crystal & symmetry & system & method & remark & result & expt. \\
\hline
Mn2SiO4 & Imma & double counting: following, kelvin: 600 & PBEsol+DMFT at 600 K & - & proportion of states on the magnetic ions at the poorer edge of the DMFT band gap, defined as 0 if the gap is absent or set by a broad band 0.0 % & - \\
rhombohedral NaN3 & - & -0.8% biaxial strain in the (0001) plane & DFT (r2SCAN) & - & cell parameter a 3.558 angstrom; c-axis length 15.32 angstrom; ρ_calc 1.927 g/cm3; average nearest-neighbor distance 1.502 angstrom; distance from sodium to the closest atom in its first coordination shell 2.472 angstrom; maximum distance from Na to its first-shell neighbors 2.472 angstrom & unstrained NaN3 (R-3m): a = 3.646, c = 15.223 Å (diffraction); unstrained NaN3 (hexagonal, R-3m): density = 1.846 g/cm³ (293 K) \\
ThNF & P4/nmm & - & hybrid DFT (HSE06) & without LO-TO splitting & highest-frequency Γ mode without LO–TO splitting 606 cm-1 & - \\
In2Sn17 & C2 & - & r2SCAN+rVV10 with independent particles and HSE06's gap & - & IPA optical dielectric constant 18.74; spread in the absorption edge across light polarizations 0.09 eV; theoretical maximum solar cell efficiency for a film 30 nm thick 13.3 %; optical absorption coefficient α at 589 nm 55.70 per μm & - \\
Ag3InSe2I2 & P-4m2 & - & r2SCAN+rVV10 & - & effective mass of electrons 0.15 mₑ & - \\
Tl2MnPdCl6 & R32 & - & r2SCAN+U & - & ρ_calc 5.26 g/cm3; formation energy with respect to competing phases 19 meV/atom & - \\
GeHf2O6 & C222 & -2% biaxial strain in the (100) plane & DFT-PBE & doubtful & hole effective mass (harmonic mean over directions) 2.734 mₑ & - \\
BiSbSe3 & R3m & sheet, 3 layers & MACE-MPA-0+D3(BJ) (machine-learned potential) & - & cleavage energy E_cl 0.36 J/m^2 & - \\
NaAsF6 & C2 & - & DFT (r2SCAN) & - & theoretical band gap 6.61 eV & - \\
NbOCl3·H2O & P2_1/m & - & hybrid DFT (HSE06) & - & theoretical band gap 4.20 eV & - \\
cubic BAs & F-43m & at 12 GPa & GW (G₀W₀@PBEsol) & - & theoretical band gap 1.69 eV & BAs (cubic (zinc blende), F-43m) at ambient pressure: band gap = 1.82 eV (single crystal, 300 K, UV-visible absorption) \\
Gd2Rh6B & R3m & - & DFT (r2SCAN) & - & ρ_calc 10.88 g/cm3; formation energy with respect to competing phases 86 meV/atom; energy of cohesion 5.83 eV/atom; DOS at the Fermi level 0.73 per eV per atom & - \\